DFT results

Task: estimate the DFT (r2SCAN) result for LaMgSi2 (space group I41/amd).
Answer: highest lattice vibrational frequency 449 cm-1, phonon band center 212 cm-1, Debye characteristic temperature from the first moment of the phonon spectrum 407 K, largest phonon band gap 27 cm-1, zero-point vibrational energy 39.5 meV per atom and specific heat capacity at constant volume c_V (T = 298 K) 0.411 kJ/(kg K)

Task: estimate the r2SCAN+U result for FeGaTeO6 (space group P-31c).
Answer: highest lattice vibrational frequency 741 cm-1, phonon band center 400 cm-1, Debye characteristic temperature from the first moment of the phonon spectrum 767 K, largest phonon band gap 30 cm-1, zero-point vibrational energy 74.4 meV per atom and specific heat capacity at constant volume c_V (T = 298 K) 0.466 kJ/(kg K)

Task: estimate the DFT (r2SCAN) result for Al2Zn2S5 (space group No. 4).
Answer: highest lattice vibrational frequency 511 cm-1, maximum ω_LO(Γ) 511 cm-1, phonon band center 254 cm-1, Debye characteristic temperature from the first moment of the phonon spectrum 488 K, largest phonon band gap 45 cm-1 and zero-point vibrational energy 47.3 meV per atom

Q: What does r2SCAN+rVV10 give for BaP2 (space group No. 14)?
A: The highest lattice vibrational frequency is 424 cm-1, the phonon band center is 187 cm-1, the Debye characteristic temperature from the first moment of the phonon spectrum is 360 K, the largest phonon band gap is 112 cm-1, the zero-point vibrational energy is 34.9 meV per atom and the specific heat capacity at constant volume c_V (T = 298 K) is 0.343 kJ/(kg K).

Q: What does DFT (r2SCAN) give for SnCs (space group No. 218)?
A: The highest lattice vibrational frequency is 194 cm-1, the phonon band center is 68 cm-1, the Debye characteristic temperature from the first moment of the phonon spectrum is 131 K, the largest phonon band gap is 50 cm-1, the zero-point vibrational energy is 12.7 meV per atom and the specific heat capacity at constant volume c_V (T = 298 K) is 0.196 kJ/(kg K).

Q: What does DFT (r2SCAN) give for Mn2Ta Laves phase?
A: The highest lattice vibrational frequency is 371 cm-1, the phonon band center is 190 cm-1, the Debye characteristic temperature from the first moment of the phonon spectrum is 365 K, the largest phonon band gap is 0 cm-1, the zero-point vibrational energy is 35.3 meV per atom and the specific heat capacity at constant volume c_V (T = 298 K) is 0.238 kJ/(kg K).
In experiments on it, the Debye temperature is 370 K (polycrystal, calorimetric, low-temperature).

Task: estimate the DFT (r2SCAN) result for PdMgLa2O6 (space group No. 14).
Answer: highest lattice vibrational frequency 676 cm-1, maximum ω_LO(Γ) 671 cm-1, phonon band center 329 cm-1, Debye characteristic temperature from the first moment of the phonon spectrum 631 K, largest phonon band gap 47 cm-1 and zero-point vibrational energy 61.2 meV per atom

Task: estimate the DFT (r2SCAN) result for RhO2H (space group No. 31).
Answer: highest lattice vibrational frequency 2164 cm-1, maximum ω_LO(Γ) 2164 cm-1, phonon band center 712 cm-1, Debye characteristic temperature from the first moment of the phonon spectrum 1366 K, largest phonon band gap 629 cm-1 and zero-point vibrational energy 132.4 meV per atom

Q: What does DFT (r2SCAN) give for scheelite-type TcKO4?
A: The highest lattice vibrational frequency is 970 cm-1, the maximum ω_LO(Γ) is 970 cm-1, the phonon band center is 356 cm-1, the Debye characteristic temperature from the first moment of the phonon spectrum is 683 K, the largest phonon band gap is 523 cm-1 and the zero-point vibrational energy is 66.2 meV per atom.

Task: estimate the DFT (r2SCAN) result for Nb2SrO6 (space group No. 14).
Answer: highest lattice vibrational frequency 889 cm-1, phonon band center 358 cm-1, Debye characteristic temperature from the first moment of the phonon spectrum 688 K, largest phonon band gap 42 cm-1, zero-point vibrational energy 66.7 meV per atom and specific heat capacity at constant volume c_V (T = 298 K) 0.465 kJ/(kg K)

Q: What does DFT (r2SCAN) give for MgS (space group No. 160)?
A: The highest lattice vibrational frequency is 434 cm-1, the maximum ω_LO(Γ) is 434 cm-1, the phonon band center is 249 cm-1, the Debye characteristic temperature from the first moment of the phonon spectrum is 478 K, the largest phonon band gap is 19 cm-1 and the zero-point vibrational energy is 46.3 meV per atom.
When MgS (NaCl type, Fm-3m) is measured, the zone-centre LO phonon is 430 cm⁻¹.

Task: estimate the DFT (r2SCAN) result for BiBa3NaO6 (space group No. 167).
Answer: highest lattice vibrational frequency 562 cm-1, phonon band center 240 cm-1, Debye characteristic temperature from the first moment of the phonon spectrum 460 K, largest phonon band gap 32 cm-1, zero-point vibrational energy 44.6 meV per atom and specific heat capacity at constant volume c_V (T = 298 K) 0.324 kJ/(kg K)